Simulation summary

r²SCAN predicts that sphalerite (SZn) ((001)-plane biaxial strain: -0.8%) has a me* of 0.20 m_0. In experiments on unstrained SZn (cubic, F-43m), the electron mass is 0.34 m_e.
GGA-PBEsol predicts that O2Si [I41/amd] (remark: without LO-TO splitting) has an ω_max(Γ) of 923 cm-1. When O2Si (P42/mnm) is measured, the highest zone-centre phonon is 966.2 cm⁻¹ (Raman).
linear response in PBEsol gives La3Sc [Pm-3m] an electron-phonon coupling strength of 0.98.
r2SCAN+U gives Cr3F5O2 [C2/c] a mean atomic volume of 10.7 Å^3/atom.
rSCAN predicts that CaCuP [P63/mmc] (remark: doubtful) has a DOS within ~0.2 eV of EF of 0.048 states/eV per atom.
r2SCAN+rVV10 gives B2Cl9Li3 [P21] a calculated smallest direct band-gap energy Eg,dir of 4.10 eV.
r2SCAN+rVV10 gives the CuI3TeZn2 (010) surface [Pmm2] a surface ionization potential (semilocal DFT) of 5.56 eV and a surface EA (semi-local DFT) of 4.39 eV.
r²SCAN gives BeSiTi [P4/nmm] a mean atomic volume of 12.6 Å^3/atom.
r²SCAN gives Cr2VSe4 [P2/m] a crystal density of 5.69 g/cm3, a formation energy with respect to competing phases of 35 meV atom⁻¹, an atomisation energy per atom of 3.99 eV atom⁻¹ and a DOS(EF) of 0.32 per eV per atom.
r²SCAN gives Ba3F10Ni2 [Amm2] a mean atomic volume of 15.9 Å^3/atom.
LAK gives BeCuP [F-43m] a crystal density of 4.44 g/cm3.
r²SCAN gives YMnFe2Co2 [Imm2] a crystal density of 7.17 g/cm3, a formation energy with respect to competing phases of 75 meV atom⁻¹, an atomisation energy per atom of 4.45 eV atom⁻¹ and a DOS(EF) of 0.35 per eV per atom.
optB88-vdW predicts that BN [P-6m2] (under biaxial strain of -4.5% in the (0001) plane, other dimensions fixed) (remark: doubtful) has a hole conductivity effective mass (directional harmonic mean) of 0.869 m_0.
PBEsol, quasi-harmonic to first order gives B2RuY [Pnma] a direction-averaged linear CTE at 300 K from PBEsol of 7.1 ppm/K, a DFT-PBEsol average linear TEC in the range 300–1000 K of 8.4 ppm/K, an average Grüneisen parameter at 300 K (PBEsol) of 1.54 and a PBEsol thermal pressure coefficient at 300 K of 4.10 MPa/K.
HSE06+D3 gives Hg2P2Se6 [R-3] a mean atomic volume of 23.9 Å^3/atom. Measurements on Hg2P2Se6 (C2/c) find a volume of 25.06 Å³/atom (diffraction).
GGA-PBEsol gives β-BaCu2S2 ((001)-plane biaxial strain: -3%) a lowest zone-center optical phonon frequency (negative if imaginary) of 79.92 cm-1, a lattice thermal conductivity (κxx + κyy + κzz)/3 at 300 K of 2.310 W/m·K, a κL (⊥ c, 300 K) of 2.487 W/m·K, a κL,c(300 K) of 1.954 W/m·K and an average κL at 300 K (isotopically pure) of 2.324 W/m·K. Experimentally, unstrained BaCu2S2 (I4/mmm) has a thermal conductivity of 0.6 W/(m K) (polycrystal, 295 K, total thermal conductivity) and a thermal conductivity of 0.86 W/(m K) (polycrystal, 295 K, laser flash).
GGA-PBEsol gives LiBSiO4 [I-4] (-0.8% biaxial strain in the (001) plane) a mean atomic volume of 9.4 Å^3/atom. In experiments on unstrained LiBSiO4 (I-4), the volume is 9.29 Å³/atom (diffraction).
GGA-PBEsol predicts that RbBiS2 [R-3m] (on the lattice of KBiS2) has a mean nearest-neighbor separation of 2.908 Å and an average nearest-neighbor distance at the 6-coordinate Rb site of 3.185 Å.
PBE+D3(BJ) predicts that a 2D slab of GaInSSe [R3m] (thickness 1 layer) has an energy of cleavage of 0.31 J m-2.
r²SCAN predicts that AlGeHSr [P3m1] has a crystal density of 4.02 g/cm3, a formation energy with respect to competing phases of -60 meV atom⁻¹ and an atomisation energy per atom of 3.51 eV atom⁻¹.
GGA-PBE predicts that the Al2In3P5 (11-20) surface [R3m] (8.2 Å thin film) has a calculated min. direct gap of 1.625 eV. In the lab, Al2In3P5 (alloy, P63mc) shows a band gap of 2.23 eV (nanostructure, 300 K, photoluminescence).
r2SCAN+U predicts that F30Hf5MgV4 [R-3] has a formation enthalpy of -3.75 eV atom⁻¹.
r²SCAN predicts that ThAsF [P4/nmm] has a formation energy with respect to competing phases of 110 meV atom⁻¹ and a DOS(EF) of 0.06 per eV per atom.
HSEsol predicts that YScAlN3 [P3m1] has a calculated min. direct gap of 2.528 eV.